| Compound | Symmetry | System | Theory | Remark | Result | observed |
|---|---|---|---|---|---|---|
| Hf3Cr2Ga6 | Pmmn | - | r²SCAN | - | energy above the hull (EAH) 0.0 meV atom⁻¹; E<sub>coh</sub> 4.33 eV/atom; total density of states (TDOS) at E<sub>F</sub> 0.49 per eV per atom; bare Sommerfeld coefficient 12.6 mJ/(mol K²); ρ 9.58 g/cm^3; energy of formation including the spin-orbit interaction -0.416 eV/atom | - |
| Sr<sub>4</sub>Ag<sub>3</sub>Ga | Pmm2 | - | r²SCAN | - | energy above the hull (EAH) 30 meV atom⁻¹; E<sub>coh</sub> 2.64 eV/atom; total density of states (TDOS) at E<sub>F</sub> 0.67 per eV per atom; bare Sommerfeld coefficient 12.72 mJ/(mol K²); ρ 4.90 g/cm^3 | - |
| Ni<sub>2</sub>S | Cmcm | on the lattice of Ni2Se | PBEsol+DMFT | - | electronic specific heat coefficient 11.985 mJ/(mol K²) | - |
| Ba<sub>2</sub>Zr<sub>6</sub>BCl<sub>17</sub> | I4/m | - | r2SCAN+rVV10 | - | vibrational entropy at 50 K 107 J/(mol K); vibrational entropy at 100 K 299 J/(mol K); vibrational entropy at 200 K 621 J/(mol K); vibrational entropy at 298 K 850 J/(mol K); vibrational entropy at 600 K 1279 J/(mol K); vibrational entropy at 1000 K 1607 J/(mol K) | - |
| Ca2PtNi3P4 | P-4m2 | - | PBEsol+DMFT | - | electronic specific heat coefficient 14.27 mJ/(mol K²) | - |
| SrPt<sub>3</sub>P | P4/nmm | - | PBEsol + spin-orbit coupling | - | superconducting gap parameter Δ 1.2 meV; relative variation of the superconducting energy gap Δ 81 %; superconducting London penetration depth 86 nm; SC coherence length (ξ) 32 nm; renormalized Sommerfeld coefficient γ<sub>0</sub>(1 + λ<sub>ep</sub>) 12 mJ/(K² mol of formula units); density of states at the Fermi level for both spins 0.45 per eV per atom | Sommerfeld coefficient 12.7 mJ/(mol K²) (polycrystal, specific heat) |
| pyrite-type RuO<sub>2</sub> | - | - | PBEsol+DMFT | - | electronic specific heat coefficient 9.435 mJ/(mol K²) | RuO2 (P42/mnm): Sommerfeld coefficient 5.13 mJ/(mol K²) (from 1.1 to 10 K, from the heat capacity, on a single crystal) |
| AuCu3-type ScPd<sub>3</sub> | - | - | r²SCAN | - | energy above the hull (EAH) 0.0 meV atom⁻¹; E<sub>coh</sub> 4.95 eV/atom; total density of states (TDOS) at E<sub>F</sub> 0.59 per eV per atom; bare Sommerfeld coefficient 5.60 mJ/(mol K²); ρ 9.64 g/cm^3 | - |
| CsCuZrTeS<sub>2</sub> | Cmcm | - | r2SCAN+rVV10 | - | energy above the hull (EAH) 44 meV atom⁻¹; E<sub>coh</sub> 4.55 eV/atom; total density of states (TDOS) at E<sub>F</sub> 0.04 per eV per atom; bare Sommerfeld coefficient 0.60 mJ/(mol K²); ρ 4.79 g/cm^3; energy of formation including the spin-orbit interaction -1.294 eV/atom | - |
| CaPdO<sub>3</sub> | Cmcm | - | PET-OMAD-S (machine-learned potential) | - | frequency of the lowest Γ-point optical mode (negative values denote imaginary frequencies) 131.3 cm^-1; directionally averaged linear coefficient of thermal expansion (CTE) at 300 K 8.861 10⁻⁶/K; mean Gruneisen parameter ⟨γ⟩ (300 K) 1.398; molar heat capacity at constant pressure and 300 K 97.20 J/(mol K); entropy (298.15 K) 87.35 J/(mol K) | - |
| ScGaCo<sub>2</sub> | I4/mmm | - | PBEsol+DMFT | - | electronic specific heat coefficient 1.840 mJ/(mol K²) | - |
| Zr<sub>4</sub>FePd | P4/mcc | - | r²SCAN | - | energy above the hull (EAH) 59 meV atom⁻¹; E<sub>coh</sub> 5.49 eV/atom; total density of states (TDOS) at E<sub>F</sub> 1.10 per eV per atom; bare Sommerfeld coefficient 15.60 mJ/(mol K²); ρ 7.46 g/cm^3 | - |
| NiSnSb<sub>2</sub>(11-20) slab | P3m1 | 4.1 Å film | PBEsol+DMFT | - | electronic specific heat coefficient 7.852 mJ/(mol K²) | - |
| CuZn3Ni36O40 | P-1 | - | harmonic phonons (r2SCAN, with PBEsol+U's Born charges) | - | ratio of the frequencies just above and just below the lowest phonon gap in r2SCAN (1 for a gapless spectrum) 1; r2SCAN-calculated energy of zero-point motion 57.8 meV atom⁻¹; r2SCAN vibrational entropy at 298 K 1560 J/(mol K); lattice specific heat at 298 K in the harmonic approximation (r2SCAN) 1632 J/(mol K) | - |
| Cu<sub>3</sub>Al in which Au and Zn respectively replace 9 of 18 Cu and 3 of 6 Al atoms | - | - | r²SCAN | - | volume change relative to the constituent elements -2.02 %; Δ<sub>f</sub>H -0.192 eV/atom; energy with respect to the most stable combination of other phases -0.0093 eV/atom | - |
| Ra2LuCmO6 | Fm-3m | - | r²SCAN | - | energy above the hull (EAH) 0.0 meV atom⁻¹; E<sub>coh</sub> 5.84 eV/atom; total density of states (TDOS) at E<sub>F</sub> 0.32 per eV per atom; bare Sommerfeld coefficient 0.91 ×10⁻⁴ k_B/K per atom; ρ 9.76 g/cm^3; net magnetic moment 5 μB per formula unit | - |
| FeS | P-6m2 | at 12 GPa | PBEsol+DMFT | not the ground state | electronic specific heat coefficient 19.750 mJ/(mol K²) | FeS (P4/nmm): Sommerfeld coefficient 5.1 mJ/(mol K²) (at a low temperature, from the heat capacity, on a single crystal) |
| La6RuSb2 | P-62m | - | r2SCAN+rVV10 | - | energy above the hull (EAH) 56 meV atom⁻¹; E<sub>coh</sub> 4.97 eV/atom; total density of states (TDOS) at E<sub>F</sub> 0.78 per eV per atom; bare Sommerfeld coefficient 16.56 mJ/(mol K²); ρ 7.06 g/cm^3; energy of formation including the spin-orbit interaction -0.790 eV/atom | - |
| Ca<sub>3</sub>Pb | Pm-3m | - | r²SCAN | - | energy above the hull (EAH) 53 meV atom⁻¹; E<sub>coh</sub> 2.75 eV/atom; total density of states (TDOS) at E<sub>F</sub> 0.07 per eV per atom; bare Sommerfeld coefficient 0.68 mJ/(mol K²); ρ 4.25 g/cm^3; energy of formation including the spin-orbit interaction -0.488 eV/atom | - |
| CdBe<sub>2</sub>Se<sub>3</sub> | Fdd2 | - | r2SCAN, harmonic | - | ratio of the frequencies just above and just below the lowest phonon gap in r2SCAN (1 for a gapless spectrum) 1.63; r2SCAN-calculated energy of zero-point motion 45.2 meV atom⁻¹; r2SCAN vibrational entropy at 298 K 172.2 J/(mol K) | - |
| CrB-type YGe | Cmcm | - | r²SCAN | - | energy above the hull (EAH) 0.0 meV atom⁻¹; E<sub>coh</sub> 4.98 eV/atom; total density of states (TDOS) at E<sub>F</sub> 0.44 per eV per atom; bare Sommerfeld coefficient 2.10 mJ/(mol K²); ρ 5.90 g/cm^3 | - |
| NiPd2Te2 | Ibam | element: Te | PBEsol, harmonic, at constant volume | - | constant-volume heat capacity at 298 K (PBEsol, harmonic approximation) 120.0 J/(mol K) | - |
| SnZrMoSe<sub>6</sub> | P3m1 | - | PBEsol+DMFT | - | electronic specific heat coefficient 5.490 mJ/(mol K²) | - |
| NiV<sub>2</sub>Se<sub>6</sub> | C2/m | - | r2SCAN+rVV10 | - | energy above the hull (EAH) 76 meV atom⁻¹; E<sub>coh</sub> 4.05 eV/atom; total density of states (TDOS) at E<sub>F</sub> 0.27 per eV per atom; bare Sommerfeld coefficient 5.67 mJ/(mol K²); ρ 5.90 g/cm^3 | - |